Calculated properties

## ZrTaV₆ in #38
HSE06 results
cell volume per atom: 15 Å³/atom

## LaPuO₂Te in #107
r²SCAN results
Pu magnetic moment: 4.31 μ_B
Te magnetic moment: -0.03 μ_B

## BaV₈O₂₁ in #2, point defect Ni_V, atomic position 2i: 0.46, 0.18, 0.08
r2SCAN with HSE06 band edges results
remark: further charges may be stable
number of unpaired electrons (q = +3): 2
number of unpaired electrons (q = +2): 1
number of unpaired electrons (q = -2): 3

## GePO3F in P21/c
r2SCAN and r2SCAN+rVV10 results
ωLO,max: 1217 cm-1

## amorphous Si77Zr12Ba11 oxynitride with 47% N
r²SCAN results
remark: a learned potential made the glass
static relative permittivity: 9.311

## Cu₄HfS₄ in #121, conduction electrons
r2SCAN+SOC results
300 K Seebeck coefficient when doped to 1e+18 carriers per cubic centimeter: -503 μV/K
300 K Seebeck coefficient when doped to 1e+19 carriers per cubic centimeter: -308 μV/K
300 K Seebeck coefficient when doped to 1e+20 carriers per cubic centimeter: -138 μV/K
300 K Seebeck coefficient when doped to 1e+21 carriers per cubic centimeter: -41 μV/K

## ZnRhF₆ in #148
r²SCAN results
elastic constant C15: 1.4 GPa

## Mg₅Zn₁₂Ga₂ in #12
r²SCAN results
mean atoms-in-molecules (AIM) basin volume for Mg: 7.2 Å3
mean atoms-in-molecules (AIM) basin volume for Zn: 20.6 Å3
mean atoms-in-molecules (AIM) basin volume for Ga: 18.3 Å3

## Rb₂YPuS₄ in #10
r2SCAN+rVV10 results
me* (DOS): 7.6 m_e
effective density of states at the conduction band edge at 300 K: 5.2e+20 cm⁻³
energy distance to the next-lowest conduction band with the same spin orientation: 0.17 eV
energy separation to the opposite-spin conduction band minimum: 0.64 eV
hole effective mass mh*: 1.3 m_e
valence-band density-of-states effective mass: 1.2 m_e

## La2AsTe in P4/mmm
SevenNet-0 (machine-learned potential) results
lowest Γ-point phonon frequency excluding acoustic modes (imaginary reported as negative): 31.22 cm-1

## RbAg2TeBr8 in P-1
HSE06 results
max abs(m) in Br atomic spheres: 0.25 μ_B
max abs(m) in Ag atomic spheres: 0.12 μ_B

## tetragonal TmAgTe₂, holes
HSE06 results
900 K Seebeck coefficient when doped to 1e+18 carriers per cubic centimeter: 568 μV/K
900 K Seebeck coefficient when doped to 1e+19 carriers per cubic centimeter: 374 μV/K
900 K Seebeck coefficient when doped to 1e+20 carriers per cubic centimeter: 210 μV/K
900 K Seebeck coefficient when doped to 1e+21 carriers per cubic centimeter: 117 μV/K

## SrCrO4 in I41/a
r²SCAN results
slope of Eg versus pressure: -2.0 meV/GPa
calculated dE_g/d ln V: 0.16 eV
calculated change in the smallest direct energy gap per unit volumetric strain: 0.20 eV
K: 77.3 GPa
experimental value: SrCrO4 (P21/c): pressure slope of the gap 17 meV/GPa (give or take 5, of the indirect edge, by optical absorption, on a single crystal)

## Rb5Li6B11O22 in C2
r²SCAN results
elastic constant C44: 29.4 GPa
elastic constant C55: 24.0 GPa
elastic constant C66: 27.6 GPa
elastic constant C15: 15.4 GPa
elastic constant C25: 3.5 GPa
elastic constant C35: 13.6 GPa

## Ta₄P₄Te₃Se in #5
PBEsol results
remark: doubtful: it relaxed to a cell whose proportions differ from the given one's by over 8%
incompressibility: 123 GPa

## platinum diselenide (PtSe₂) in #166, two-dimensional structure, 1 monolayer
rev-vdW-DF2 results
E_vac − E_CBM: 4.6 eV